Calculated properties

KNpCl6 in P-31c was studied in HSE06 hybrid DFT, where its calculated energy band gap equals 2.70 eV. B1 KH was studied in HSE06 hybrid DFT, where its calculated energy band gap equals 4.49 eV. Within DFT-LDA, LiAgAl2Se3Te in P1 is found to have a calculated energy band gap of 1.72 eV. Cs2SnS3 in C2/m was studied in PBE0, where its calculated energy band gap equals 4.22 eV. Within HSE06 hybrid DFT, Sr24TaV15O64 in R3m is found to have a calculated energy band gap of 5.28 eV. Within HSE06 hybrid DFT, LuNbO4 in C2/m (on the lattice of GaNbO4) is found to have a calculated energy band gap of 5.16 eV. Within r²SCAN+U, Rb2CeNpO6 in Fm-3m is found to have a calculated energy band gap of 2.28 eV. AgC4N3 in Ima2 (P = 6 GPa) was studied in HSE06+D3(BJ), where its calculated energy band gap equals 4.07 eV. Within DFT (PBEsol), BeZnTe2 in Pmn21 is found to have a calculated energy band gap of 1.77 eV. Experimentally, BaSnS2 (P21/c) has a band gap of 2.4 eV (monoclinic). BaSnS2 in P21/c was studied in r²SCAN+rVV10, where its calculated energy band gap equals 2.02 eV. GeF4 in C2/c was studied in rVV10, where its calculated energy band gap equals 5.04 eV. Cu7PS6 in P213 was studied in r2SCAN meta-GGA, where its calculated energy band gap equals 1.09 eV. ZrTiSi in P4/nmm was studied in r2SCAN meta-GGA, where its calculated energy band gap equals 0.00 eV. Within GW (G0W0 from HSE06), In2SnSe in I-42d is found to have a calculated energy band gap of 0.12 eV. Within r2SCAN meta-GGA, Ta5Fe4Ru in P4/mmm is found to have a calculated energy band gap of 0.00 eV. MoNiSi in Pnma was studied in SOGGA, where its calculated energy band gap equals 0.00 eV. Within HSE06 hybrid DFT, BaCe4S8 in C2/m is found to have a calculated energy band gap of 1.03 eV. Within HSE06 hybrid DFT, a chemically disordered alloy of SnS1.872O0.128 in P-3m1 is found to have a calculated energy band gap of 2.44 eV. Experimentally, unstrained GeSe2O6 (P21/c) has a band gap of 5.27 eV (powder, optical diffuse reflectance). Within r2SCAN meta-GGA, GeSe2O6 in P2_1/c ((100)-plane biaxial strain: +1%) is found to have a calculated energy band gap of 4.69 eV. Be3Zn2CdSe3Te3 in Cm was studied in HSE12s, where its calculated energy band gap equals 1.84 eV. Within HSE06 hybrid DFT, BaVF5 in C2/c is found to have a calculated energy band gap of 3.68 eV. Measurements on V3Ni (Pm-3n) find a band gap of 0 eV (A15, a metal, no gap). Within AM05, Cr3Si-type V3Ni is found to have a calculated energy band gap of 0.00 eV. The (10-11) face of Co2Al3 in R-3m (9.4 Å thick) was studied in HSE06 hybrid DFT, where its calculated energy band gap equals 0.00 eV. Within HSE06 hybrid DFT, KCdP in P-6m2 is found to have a calculated energy band gap of 0.88 eV.